In the laboratory, LuPo (Fm-3m, 8 atoms per cell, X-ray diffraction) shows a cell volume V of 233.6 Å³.
According to lab measurements, Sr7Mn4O12 (P21/c, 46 atoms per cell, diffraction) has a cell volume V of 674.4 Å³.
In the laboratory, DySb (Fm-3m, Z = 4, diffraction) shows a cell volume V of 232.9 Å³.
In the laboratory, Kr (fcc, Fm-3m, 4 atoms per cell) shows a cell volume V of 196.1 Å³.
According to lab measurements, CdO2 (cubic, Pa-3, Z = 4) has a cell volume V of 150 Å³.
According to lab measurements, LaRuSn3 (Pr3Rh4Sn13 type, Pm-3n, 40 atoms per cell, polycrystal, X-ray diffraction) has a cell volume V of 932.6 Å³.
In the laboratory, C5H6 (R-3, hexagonal axes, Z = 12, 90 K, diffraction) shows a cell volume V of 1234 Å³.
In the laboratory, ZrV2O7 (cubic, Pa-3, Z = 4, ceramic, 573 K, XRD Rietveld refinement) shows a cell volume V of 682.8 Å³.
According to lab measurements, Nb3Ir (Cr3Si type (A15), Pm-3n, Z = 2) has a cell volume V of 135.5 Å³.
In the laboratory, CrHgF6 (R-3, hexagonal axes, Z = 3) shows a cell volume V of 324.9 Å³.
In the laboratory, ZnMoO4 (P-1, 36 atoms per cell, diffraction) shows a cell volume V of 513.8 Å³.
According to lab measurements, KSnS2 (R-3m, hexagonal axes, 12 atoms per cell, diffraction) has a cell volume V of 298.7 Å³.
According to lab measurements, V (bcc, Im-3m, 2 atoms per cell, 298 K, average of selected determinations) has a cell volume V of 27.65 Å³.
According to lab measurements, NaBrO3 (P213, Z = 4, diffraction) has a cell volume V of 302.1 Å³.
In the laboratory, Ni2P (hP9, P-62m, 9 atoms per cell) shows a cell volume V of 100.8 Å³.
In the laboratory, C (graphite, rhombohedral, R-3m, 6 atoms per cell, hexagonal axes) shows a cell volume V of 52.47 Å³.
According to lab measurements, Y2Ti2O7 (pyrochlore, Fd-3m, Z = 8, X-ray diffraction) has a cell volume V of 1029 Å³.
In the laboratory, ZrSiO4 (I41/a, Z = 4, diffraction) shows a cell volume V of 235.5 Å³.
According to lab measurements, Sb2Te2Se (rhombohedral tetradymite, R-3m, hexagonal axes, Z = 3, 300 K, hexagonal setting, powder XRD) has a cell volume V of 452 Å³.
According to lab measurements, TiBrN (Pmmn, 6 atoms per cell, diffraction) has a cell volume V of 109.6 Å³.
According to lab measurements, DyOs2 (MgZn2 type (C14), P63/mmc, Z = 4) has a cell volume V of 214.3 Å³.
According to lab measurements, TaC (rock salt, Fm-3m, 8 atoms per cell, 300 K, powder XRD) has a cell volume V of 88.46 Å³.
According to lab measurements, PbO (α-PbO litharge, tetragonal, P4/nmm, Z = 2) has a cell volume V of 79.57 Å³.
According to lab measurements, MnB (Pnma, 8 atoms per cell, single crystal, 295 K, single-crystal X-ray diffraction) has a cell volume V of 67.71 Å³.
According to lab measurements, TiNi3 (D0_24, P63/mmc, Z = 4) has a cell volume V of 187 Å³.
According to lab measurements, C9H8 (P21/c, Z = 4, 90 K, diffraction) has a cell volume V of 645.1 Å³.
In the laboratory, Cs7Au5O2 (Immm, 28 atoms per cell, diffraction) shows a cell volume V of 991.2 Å³.
In the laboratory, C7H10N2O2 (P-1, 42 atoms per cell, 293 K, diffraction) shows a cell volume V of 406.3 Å³.
In the laboratory, KCrF3 (tetragonal perovskite, I4/mcm, 20 atoms per cell, 300 K, neutron powder diffraction) shows a cell volume V of 293.3 Å³.
According to lab measurements, Mn3SnC (cubic antiperovskite, Pm-3m, 5 atoms per cell, 300 K, neutron powder diffraction) has a cell volume V of 63.81 Å³.
According to lab measurements, BaVO3 (Pm-3m, 5 atoms per cell, 295 K, Rietveld analysis of diffraction data) has a cell volume V of 61.3 Å³.
According to lab measurements, SiO2 (tridymite, P63/mmc, Z = 4, single crystal, hexagonal) has a cell volume V of 182.4 Å³.